First-principles data

## francium nickel telluride Fr₂Ni₃Te₄ (Fmmm)
HSE06 hybrid DFT results
theoretical direct gap Eg,dir: 1.876 eV
mh* (harmonic average over directions): 0.604 m_0

## MgGaAlSeS₂Te (P1)
HSE12 results
theoretical direct gap Eg,dir: 3.337 eV

## TeO2 (C2), -1.5% biaxial strain in the (100) plane
HISS results
theoretical direct gap Eg,dir: 5.018 eV
expt.: unstrained TeO2 (alpha-TeO2 (paratellurite), P41212): smallest direct gap 3.79 eV (powder, diffuse reflectance spectroscopy)

## Cd₈S₇Se (P3m1)
r2SCAN meta-GGA results
theoretical direct gap Eg,dir: 1.220 eV

## BiInSb2Te6 (Pm), sheet, 2 layers
HSE06+D3(BJ) results
theoretical direct gap Eg,dir: 0.895 eV

## GaBPSb (I2₁2₁2₁)
r2SCAN meta-GGA results
theoretical direct gap Eg,dir: 0.403 eV

## PbZn3Se2Te2 (Cm), on the lattice of CdZn3Se2Te2
MS0 results
theoretical direct gap Eg,dir: 1.213 eV

## strontium lead hydride SrPbH₆ (R3̄)
HSE06 hybrid DFT results
remark: doubtful
theoretical direct gap Eg,dir: 1.981 eV

## Sr4As2ClBr (P2/m)
HSE06 hybrid DFT results
theoretical direct gap Eg,dir: 2.052 eV

## Cd5S4Se (I-4), (100) surface, 18.6 Å film
HISS+SOC results
theoretical direct gap Eg,dir: 2.086 eV

## Cs2TaOI5 (I4mm)
DFT-LDA results
theoretical direct gap Eg,dir: 0.631 eV

## scandium indium nitride Sc₂InN₃ (Immm), -0.8% (010) biaxial strain
HSE06 hybrid DFT results
theoretical direct gap Eg,dir: 2.966 eV

## fergusonite lutetium niobate (C2/c), +1.5% (001) biaxial strain
HSE06 hybrid DFT results
theoretical direct gap Eg,dir: 5.415 eV
median energy of optical excitations: 9.981 eV

## Ga₂AlPSb₂ (Imm2), in the Ga₂AlPAs₂ lattice
PBEsol+D3(BJ) results
theoretical direct gap Eg,dir: 0.275 eV

## tetragonal CHN (I4mm)
DD-RSH-CAM results
theoretical direct gap Eg,dir: 12.04 eV

## Cs₄KCuO₂Se (P4/mmm)
LAK results
theoretical direct gap Eg,dir: 0.917 eV

## OII-hafnia, (001) biaxial strain, ε∥ = +3%, ε⊥ = 0
GLLB-SC results
theoretical direct gap Eg,dir: 6.089 eV
expt.: unstrained HfO2 (monoclinic, P21/c): smallest direct gap 5.61 eV (powder, 300 K, diffuse reflectance)

## lead hafnium oxide Pb₂HfO₄ (I4/mmm)
HSE06 hybrid DFT results
theoretical direct gap Eg,dir: 2.827 eV

## Ag₂HgSiSe₄ (I4̄2m)
TASK results
theoretical direct gap Eg,dir: 0.856 eV

## GaBP₂ (P3m1), (101̄0) biaxial strain, ε∥ = +2.4%, ε⊥ = 0
TASK results
theoretical direct gap Eg,dir: 1.545 eV

## CdPb₄S₃Se₂ (I4/mmm)
HSE06 hybrid DFT results
theoretical direct gap Eg,dir: 1.369 eV

## indium gallium aluminum arsenide In₂GaAl₂As₅ (I4̄m2), in the In₂GaAl₂Sb₅ lattice
B3LYP results
theoretical direct gap Eg,dir: 0.368 eV

## AlBiSe (P21/m), -1.2% uniaxial strain along [010]
DFT-LDA results
theoretical direct gap Eg,dir: 0.678 eV

## GeClBr (C2/m), under 2 GPa pressure
r2SCAN+rVV10 results
theoretical direct gap Eg,dir: 2.546 eV